Compound	Symmetry	System	measured	Theory	Remark	Result
Ba3TiS5 (barium titanium sulfide)	I4/mcm	-	-	r2SCAN+rVV10 and r2SCAN	-	position of the strongest infrared absorption band 462 cm⁻¹; integrated intensity of the strongest infrared absorption band 1023 km/mol; total infrared intensity 3660 km/mol; frequency of the highest polar LO mode 500 cm⁻¹
intermetallic Sc2RhAl	Fm-3m	-	-	r2SCAN meta-GGA	-	Re εr at 633 nm wavelength 1.5; imaginary dielectric function ε2(633 nm) 6.6
Sr2Fe2MnCoSi4	C222	-	-	SevenNet-0 (machine-learned potential)	-	enthalpy of formation -0.43 eV/atom
Ba2In5As5 (barium indium arsenide)	Pnma	-	-	r2SCAN+rVV10	-	shear modulus G 28.3 GPa; Young's modulus 70.7 GPa; Poisson ratio 0.25; ρ_calc 5.98 g/cm^3; hydrostatic bulk modulus 46.8 GPa; A^U 0.15
CaPt2Zn3	Cmcm	-	-	r2SCAN meta-GGA	-	Vzz(Ca) -3.41 ×10²¹ V/m²; EFG asymmetry parameter η at the Ca site 0.15; size of the Ca NMR quadrupolar coupling CQ 3.37 MHz; position of the highest-frequency peak in the calcium NQR spectrum 0.720 MHz
intermetallic FeAl2	Fddd	-	-	r2SCAN meta-GGA	-	electron effective mass 0.69 m0
Sc3SbTe2(105)	Immm	-	-	r2SCAN meta-GGA	-	work function 3.27 eV
CaCd3O4	Pm-3m	-	-	r2SCAN meta-GGA	-	average QTAIM charge of Ca 1.56 e; average QTAIM charge of Cd 1.23 e; average QTAIM charge of O -1.31 e
CoO2 (cobalt oxide)	R-3m	two-dimensional crystal, 2-layer-thick film	-	r2SCAN meta-GGA	-	magnetization M 0.33 μB per atom
La4As3O4	Amm2	-	-	r2SCAN meta-GGA	-	average QTAIM charge of La 2.01 e; average QTAIM charge of As -0.87 e; average QTAIM charge of O -1.36 e
LiInSi2O6	C2/c	at 300 K	-	r2SCAN meta-GGA	-	phononic part of the thermal conductivity for heat flow along the crystallographic a axis 6.0 W/(m K); κ_lat (b axis) 6.5 W/(m K); lattice thermal conductivity along [001] 11 W/(m K)
intermetallic Y2PdPtGa4	Amm2	-	-	r2SCAN meta-GGA	-	plasma frequency 4.29 eV; square root of the mean-square Fermi velocity 6.00 ×10⁵ m/s; λ × ρ0 16.8 ×10⁻¹⁶ Ω m²; minimum plasma frequency 3.84 eV; maximum plasma frequency 4.82 eV; ρλ product along the best axis 13.0 ×10⁻¹⁶ Ω m²
MgVO3 (magnesium vanadium oxide)	Cmcm	-	-	r2SCAN meta-GGA	-	ρ_calc 2.96 g/cm^3; formation energy ΔEcp relative to the most competing phases -4 meV per atom; cohesive energy 5.79 eV/atom
CaBiAsO6	P312	-	-	r2SCAN meta-GGA	-	static dielectric constant κ 11.3
CdCl2 (cadmium chloride)	R-3m	-	formation enthalpy -391.5 kJ/mol, or -1.353 eV/atom (298 K)	r2SCAN+D4	-	enthalpy of formation -1.42 eV/atom
LiMoP2O7	P21	-	-	r2SCAN+U	-	Mo 4d electron count per atom (filled states) 4.0; barycentre of the filled part of the Mo 4d band referenced to the valence band edge Ev -2.64 eV; P 3p electron count per atom (filled states) 1.1; barycentre of the filled part of the P 3p band referenced to the valence band edge Ev -6.73 eV; O 2p electron count per atom (filled states) 5.0; barycentre of the filled part of the O 2p band referenced to the valence band edge Ev -4.40 eV
3R-ZrCl2	R3m	-	-	HSE06 + SOC	-	Sa (undoped, 900 K) 300 uV/K; thermoelectric power of the undoped crystal parallel to the c axis at 900 K -943 uV/K
Nb5GeSb2(101)	I4/mcm	-	-	r2SCAN+rVV10	-	work function 4.29 eV
Sr2Mg2Sb3 (strontium magnesium antimonide)	C2/m	at T = 600 K	-	r2SCAN+rVV10	-	median mean free path Λ of thermal energy carriers 12 nm; κ-weighted median phonon speed 2.0 km s⁻¹; median relaxation time τ of the heat carriers 5.7 ps
a-Al42.86O42.86N14.29	-	substitutional F on the N site (FN), mean value for the sites sampled	-	r2SCAN meta-GGA	the same calculation in HSE06 failed its lab check in oxides; a learned potential made the glass	(2+/1+) charge transition level above the VBM 3.09 eV; (1+/0) charge transition level above the VBM 2.27 eV; acceptor ionization energy (0/1-) 3.88 eV; (2+/0) charge transition level above the VBM 2.68 eV
CoNiAs (cobalt nickel arsenide)	Pnma	-	-	HSE06 hybrid DFT	-	calculated bandgap energy 0.00 eV
NbS3-HP(001)	-	-	-	r2SCAN+rVV10	-	work function 4.60 eV
CuAlGeTe4	I-4	-	-	r2SCAN+rVV10 and r2SCAN	-	elastic stiffness constant C11 60.8 GPa; elastic stiffness constant C12 30.6 GPa; elastic stiffness constant C13 28.6 GPa; elastic stiffness constant C33 58.5 GPa; elastic stiffness constant C44 30.3 GPa; elastic stiffness constant C66 34.6 GPa
Cu2Ge2SSe3	I4/mmm	under 4 GPa	-	r2SCAN meta-GGA	-	589 nm reflectivity 57.31 %; refractive index at a wavelength of 589 nm 3.478; 589 nm extinction coefficient 3.541; refractive index at a wavelength of 193 nm 1.292; 193 nm extinction coefficient 1.880
Pnma PtSi (011) deposited on I-42d AgGaTe2 (110)	-	-	-	r2SCAN+rVV10	this method failed a lab check: work of separation	ideal work of separation (W_sep) 0.949 J/m^2
Rb3Sn2I5Br2	I4/mmm	-	-	r2SCAN+rVV10	-	Rb 4p electron count per atom (filled states) 6.0; barycentre of the filled part of the Rb 4p band referenced to the valence band edge Ev -12.00 eV; Sn 5s electron count per atom (filled states) 1.9; barycentre of the filled part of the Sn 5s band referenced to the valence band edge Ev -6.28 eV; Sn 5p electron count per atom (filled states) 1.7; I 5p electron count per atom (filled states) 5.4
LiCa3OsO6 (lithium calcium osmium oxide)	R-3c	-	a = 9.274, c = 10.78 Å (290 K, diffraction)	r2SCANh	-	cell length a 9.237 Å; c 10.718 Å
intermetallic MnIr6Al5	Cmmm	-	-	r2SCAN meta-GGA	-	bulk modulus B0 246 GPa
C26H18Br2Cl2CuN4O6S2	P-1	-	-	r2SCAN+rVV10	-	conduction-band effective mass along the [110] axis 3.7 m0
CsCr2Cl6 (cesium chromium chloride)	P-31m	-	-	r2SCAN+U+rVV10	-	hull distance 62 meV per atom; ρ_calc 2.80 g/cm^3
Mg3Hg2S3Te2	I-4m2	-	-	HSE06 hybrid DFT	-	calculated direct gap Eg,dir 1.277 eV
Ag2SnGeS4	Pmn21	antisite Sn on the Ag sublattice (SnAg), at the chemical potential limit most favorable to the defect	-	r2SCAN with HSE06 band edges	further charges may be stable	charge-state +3 formation energy (EF at the VB maximum) 0.10 eV; charge-state +2 formation energy (EF at the VB maximum) -0.05 eV; charge-state +1 formation energy (EF at the VB maximum) -0.07 eV